Crystal, Space group, Method, Result, expt.
BaNb7O9, P4/mmm, r2SCAN, λe-ph 0.30; proportion of the total e-ph coupling strength λ carried by the three lowest-lying branches 2 %; critical temperature for superconductivity 0.00 K; anisotropic Tc 0.14 K; electronic heat capacity coefficient renormalised by electron-phonon coupling 11 mJ/(K² mol of formula units); N_↑(EF) + N_↓(EF) 0.20 per eV per atom, -
zirconium monoboride, R-3m, r2SCAN, λe-ph 0.21; proportion of the total e-ph coupling strength λ carried by the three lowest-lying branches 50 %; critical temperature for superconductivity 0.00 K; anisotropic Tc 0.00 K; electronic heat capacity coefficient renormalised by electron-phonon coupling 1.7 mJ/(K² mol of formula units); N_↑(EF) + N_↓(EF) 0.30 per eV per atom, "ZrB (cubic, Fm-3m): superconducting temperature = 3.4 K (extra diffraction lines present)"
aluminium diboride, P6/mmm, r2SCAN, λe-ph 0.48; proportion of the total e-ph coupling strength λ carried by the three lowest-lying branches 34 %; critical temperature for superconductivity 2.7 K; anisotropic Tc 4.2 K; Tc^McMillan 3.2 K; Allen–Dynes Tc 3.2 K, -
AuCu3-type ScIn3, Pm-3m, r2SCAN, λe-ph 0.56; proportion of the total e-ph coupling strength λ carried by the three lowest-lying branches 28 %; critical temperature for superconductivity 1.5 K; anisotropic Tc 1.7 K; Tc^McMillan 1.7 K; Allen–Dynes Tc 1.8 K, -
Er3Cu4Si4, Immm, r2SCAN, "λe-ph 0.18; proportion of the total e-ph coupling strength λ carried by the three lowest-lying branches 15 %; Tc (superconducting, no 4f moments) 0.00 K; anisotropic superconducting Tc neglecting 4f magnetic moments 0.00 K; electronic heat capacity coefficient renormalised by electron-phonon coupling 6.3 mJ/(K² mol of formula units); N_↑(EF) + N_↓(EF) 0.21 per eV per atom", -
scandium trialuminide, R-3m, r2SCAN, λe-ph 0.22; proportion of the total e-ph coupling strength λ carried by the three lowest-lying branches 20 %; critical temperature for superconductivity 0.00 K; anisotropic Tc 0.00 K; electronic heat capacity coefficient renormalised by electron-phonon coupling 3.1 mJ/(K² mol of formula units); N_↑(EF) + N_↓(EF) 0.27 per eV per atom, -
La6Mg23C, Fm-3m, r2SCAN, λe-ph 0.56; proportion of the total e-ph coupling strength λ carried by the three lowest-lying branches 20 %; critical temperature for superconductivity 1.6 K; anisotropic Tc 1.7 K; Tc^McMillan 1.9 K; Allen–Dynes Tc 1.9 K, -
rock-salt SnAs, Fm-3m, r2SCAN, λe-ph 0.55; proportion of the total e-ph coupling strength λ carried by the three lowest-lying branches 36 %; critical temperature for superconductivity 1.6 K; anisotropic Tc 1.6 K; Tc^McMillan 1.8 K; Allen–Dynes Tc 1.8 K, "electron–phonon coupling constant = 0.7 (NaCl-type (rock salt), by McMillan's formula, heat capacity with McMillan formula), superconducting temperature = 3.5 K (NaCl structure)"
Mg3RhAu2In3, P-62m, PBEsol+SOC, λe-ph 0.38; proportion of the total e-ph coupling strength λ carried by the three lowest-lying branches 40 %; critical temperature for superconductivity 0.00 K; anisotropic Tc 0.14 K; electronic heat capacity coefficient renormalised by electron-phonon coupling 10 mJ/(K² mol of formula units); N_↑(EF) + N_↓(EF) 0.35 per eV per atom, -
Hf2GaN, P63/mmc, PBEsol+SOC, λe-ph 0.35; proportion of the total e-ph coupling strength λ carried by the three lowest-lying branches 28 %; critical temperature for superconductivity 0.11 K; anisotropic Tc 0.21 K; Tc^McMillan 0.12 K; Allen–Dynes Tc 0.12 K, -
Ti4C3N, Pm-3m, r2SCAN, λe-ph 0.36; proportion of the total e-ph coupling strength λ carried by the three lowest-lying branches 21 %; critical temperature for superconductivity 0.32 K; anisotropic Tc 0.42 K; Tc^McMillan 0.37 K; Allen–Dynes Tc 0.38 K, -
skutterudite SrPt4Ge12, -, PBEsol+SOC, λe-ph 0.83; proportion of the total e-ph coupling strength λ carried by the three lowest-lying branches 22 %; critical temperature for superconductivity 4.8 K; anisotropic Tc 4.9 K; Tc^McMillan 5.3 K; Allen–Dynes Tc 5.5 K, "electron–phonon coupling constant = 0.71 (polycrystal, by McMillan's formula, McMillan formula from Tc and calorimetric Debye temperature), superconducting temperature = 5.1 K (filled skutterudite)"
Ca2NiPt2, Immm, PBEsol+SOC, λe-ph 0.12; proportion of the total e-ph coupling strength λ carried by the three lowest-lying branches 36 %; critical temperature for superconductivity 0.00 K; anisotropic Tc 0.00 K; electronic heat capacity coefficient renormalised by electron-phonon coupling 5.0 mJ/(K² mol of formula units); N_↑(EF) + N_↓(EF) 0.38 per eV per atom, -
ScCoC2, P4/nmm, r2SCAN, λe-ph 0.10; proportion of the total e-ph coupling strength λ carried by the three lowest-lying branches 17 %; critical temperature for superconductivity 0.00 K; anisotropic Tc 0.00 K; electronic heat capacity coefficient renormalised by electron-phonon coupling 1.2 mJ/(K² mol of formula units); N_↑(EF) + N_↓(EF) 0.11 per eV per atom, -
α-molybdenum monoboride, -, r2SCAN, λe-ph 0.40; proportion of the total e-ph coupling strength λ carried by the three lowest-lying branches 24 %; critical temperature for superconductivity 0.65 K; anisotropic Tc 0.74 K; Tc^McMillan 0.74 K; Allen–Dynes Tc 0.75 K, -
molybdenum monophosphide, I41md, r2SCAN, λe-ph 0.56; proportion of the total e-ph coupling strength λ carried by the three lowest-lying branches 43 %; critical temperature for superconductivity 3.3 K; anisotropic Tc 4.8 K; Tc^McMillan 3.7 K; Allen–Dynes Tc 3.8 K, -